Computed values

Compound & Space group & System & Functional & Remark & Result & experiment \\
\hline
BaCl$_{8}$PbSr$_{2}$ & Pmmm, orthorhombic & - & r²SCAN+rVV10 & - & splitting of the top two valence bands 0.16 eV & - \\
Ru$_{7}$Ta & P$\bar{6}$m2, hexagonal & - & r²SCAN & - & V$_{zz}$(Ta) -6.49 ×10²¹ V/m²; (V$_{xx}$ − V$_{yy}$)/V$_{zz}$ at the Ta site 0.00; magnitude of e²qQ/h at the Ta site 497 MHz; frequency of the uppermost Ta NQR line 107 MHz & - \\
LuScIn4S8 & C2/m & -2% biaxial strain in the (010) plane & PET-OMAD-S (machine-learned potential) & without LO-TO splitting & top zone-centre optical mode 297 cm-1 & - \\
dihafnium nitride(10$\bar{1}$0) surface & P$\bar{3}$m1, trigonal & 16.7 Å film & r²SCAN+SOC & - & WF 3.66 eV & - \\
AgLaO2 & R-3m & - & LDA & doubtful: it includes the strain energy of another functional's geometry & formation enthalpy -2.36 eV/atom & - \\
CaMn$_{2}$O$_{14}$P$_{4}$ & P1, triclinic & - & r²SCAN+U & - & electron m* at 9° relative to the a axis 0.64 m_e; electron effective mass at 9° from the normal to the ac plane 0.86 m_e & - \\
In$_{4}$LuPt$_{2}$Y & Amm2, orthorhombic & - & GGA-PBEsol & - & D(E) averaged from about 0.2 eV below to about 0.2 eV above E$_{F}$ 0.384 states/eV per atom & - \\
silver indium ditelluride & I$\bar{4}$2d, tetragonal & point defect V$_\text{Ag}^{0}$ & r²SCAN & - & change in total cell magnetization due to one vacancy 0.00 μ_B & - \\
PRe$_{2}$ & Pnma, orthorhombic & - & rVV10 & - & bulk modulus B 278 GPa & bulk modulus 304 GPa (powder) \\
MgZnS2 & P-4m2 & - & r²SCAN & - & bulk modulus B 68 GPa & - \\
In$_{4}$La$_{5}$Mg$_{4}$ & I4/m, tetragonal & - & r²SCAN & - & magnitude of e²qQ/h at the In site 127 MHz; frequency of the uppermost In NQR line 20.2 MHz & - \\
Sr2MnO4 & I4/mmm & - & r²SCAN+U shifted to the HSE06 gap & - & calculated E$_{onset}$ − E$_{g}$ 0.21 eV; lowest photon energy with direct absorption coefficient α$_{dir}$ ≥ 10 μm⁻¹ 3.19 eV; direct absorption coefficient at 589 nm 0.00 per μm; photovoltaic efficiency limit of a 0.5 μm film from direct optical transitions 10.5 % & - \\